First-principles data

formula	symmetry	case	method	remark	result	experiment
Ta3Te4Se2	C2/m, #12	-	r²SCAN+rVV10	-	DOS at the Fermi level (SOC included) 0.33 per eV per atom	-
C12H12Br6N6Re	P-1	-	r²SCAN+rVV10	-	Weiss temperature θ_W -7.0 K	-
ordered Mg0.25Zn0.75O	Cm, #8	nitrogen dopant on an oxygen site, site 2a at 0.31 0 0.3	r²SCAN with HSE06 band edges	-	number of singly occupied orbitals in the +1 charge state 2; number of singly occupied orbitals in the 0 charge state 1; number of singly occupied orbitals in the -1 charge state 0.00	-
Tl2NbSCl5	I4mm, #107	-	HSE06 hybrid DFT	-	calculated band gap 2.5 eV	-
HT-clinoenstatite MgSiO3	-	silicon-on-magnesium antisite, site 4e at 0 0.1 0.25	DD-RSH-CAM	further charges may be stable	(2+/+) defect level above the top of the valence band 5.98 eV; (2+/+) defect level below the bottom of the conduction band 3.10 eV; (+/0) defect level above the top of the valence band 6.25 eV; (+/0) defect level below the bottom of the conduction band 2.83 eV	-
DyNiAl	P-62m, #189	-	r2SCAN meta-GGA	-	average Bader volume of Dy 16.7 Å3; average Bader volume of Ni 22.7 Å3; average Bader volume of Al 14.0 Å3	-
Mg2Cd2ZnTe5	R3m	-	HSE06 hybrid DFT	-	frequency of the lowest Γ-point optical mode (negative values denote imaginary frequencies) 22.37 cm⁻¹	-
Sc2CrIr9	P4/mmm, #123	-	vdW-DF2	-	net spin moment 0.0 Bohr magnetons per atom	-
Ni(VO)2(PO4)2	P21/c, #14	at 300 K	r²SCAN+U	-	phonon thermal conductivity along the a axis 5.8 W/m·K; LTC along the b-axis 5.7 W/m·K; c-axis lattice thermal conductivity 4.2 W/m·K	-
Ca2CdP2	Cmc21, #36	-	r2SCAN meta-GGA	-	main Raman peak position 286 cm⁻¹; percent area of the most intense Raman band 17; scattering efficiency per unit path length and solid angle of the strongest Raman peak 450 ×10⁻⁹ per cm per sr; spectrally integrated Raman efficiency (all bands) 2600 ×10⁻⁹ per cm per sr; ⟨ε_∞⟩ 8.31	-
Ga5Al2P3Sb4	R3m, #160	+3% biaxial strain in the (0001) plane, other dimensions held	MACE-MPA-0 (machine-learned potential)	-	strain energy per atom 18.99 meV per atom; average in-plane stress (tensile positive) 3.695 GPa	-
Ca2MnTaO6	P-1, #2	-	r²SCAN+U	-	volume per atom 12 Å³ per atom	-
ZrNbHgC	P-3m1	-	r2SCAN meta-GGA	-	reflectance at 450 nm 47 %; reflectance at 550 nm 50 %; reflectance at 633 nm 53 %; reflectance at 650 nm 55 %	-
Be(NH3)2Cl2	P21/c, #14	-	r²SCAN+rVV10 shifted to the HSE06 gap	-	static index of refraction (electronic only) 1.59; ε_∞ 2.54; index of refraction n for 589 nm light 1.61; long-wavelength birefringence 0.005; refractive-index anisotropy at 589 nm 0.005; Abbe number (ν_d) 58	-
Y2InCu3	P4mm, #99	-	GGA-PBEsol	-	ρλ figure of merit for basal-plane transport 11.91 10⁻¹⁶ Ω m²; ρλ product along [001] 26.15 10⁻¹⁶ Ω m²; VRH Poisson's ratio 0.298; polycrystalline P-wave velocity 4.285 km/s; transverse elastic wave velocity in the polycrystal 2.297 km/s; Debye temperature from elastic wave velocities 287.7 K	-
FeMn2Pt3	P3m1, #156	-	r2SCAN meta-GGA	not the ground state	density of states within about 0.2 eV of the Fermi energy 0.588 states/eV per atom; spin polarisation in the vicinity of the Fermi level -34.46 %; maximum atom-resolved spin moment 3.865 μB	-
Na2InAlSe3S	P1	-	GGA-PBEsol	-	electron effective mass 0.24 m_0	-
Li2O	Fm-3m, #225	+3% uniaxial strain along [001]	HSE06 hybrid DFT	-	calculated band gap 6.5 eV	unstrained Li2O (Fm-3m): band gap = 8.0 eV
PtSnS4	C2/m, #12	-	r²SCAN+rVV10	-	shear elastic modulus 29.4 GPa; elastic modulus 72.5 GPa; ν 0.23; volumetric mass density 5.84 g/cm³; bulk modulus (K) 32.9 GPa; universal elastic anisotropy (A_U) 4.5	-
SrPd2(110) deposited on Sr2Ta2O7(010)	-	-	r²SCAN+rVV10	-	d_min (film–substrate) 2.57 Å; interfacial dipole -0.29 eV	-
TaRuPt2	P4/mmm, #123	-	r2SCAN meta-GGA	-	formation enthalpy -0.6 eV per atom	-
Ni5(PO4)4	P-1, #2	-	r²SCAN+U	-	DOS effective mass m_d* of the conduction band 14 m_0; 300 K effective density of conduction-band states N_C 1.3e+21 cm^-3; splitting between the lowest CB and the next like-spin CB 0.00 eV; effective mass of holes 5.7 m_0; density-of-states mass m_d* for holes 5.2 m_0; effective valence band density of states (300 K) 3e+20 cm^-3	-
Ba6Mg11F34	P-1, #2	temperature: 300	Boltzmann equation in r²SCAN	-	r2SCAN BTE lattice thermal conductivity at 300 K, averaged over x, y and z 1.77 W/m·K; lattice thermal conductivity along the least conductive direction at 300 K (BTE, r2SCAN) 1.67 W/m·K; ratio of maximum to minimum directional lattice thermal conductivity at 300 K from the Boltzmann transport equation with the r2SCAN functional 1.16; r2SCAN average phonon linewidth-to-frequency ratio at 300 K 3.4 %; coherence fraction κ_C/(κ_P + κ_C) at 300 K from r2SCAN BTE calculations 39.89 %	-
LaMn2SiN	Cmcm	at 300 K	r2SCAN meta-GGA	-	50% thermal conductivity accumulation frequency at 100 nm grain size 88 cm⁻¹; 90% thermal conductivity accumulation frequency at 100 nm grain size 201 cm⁻¹	-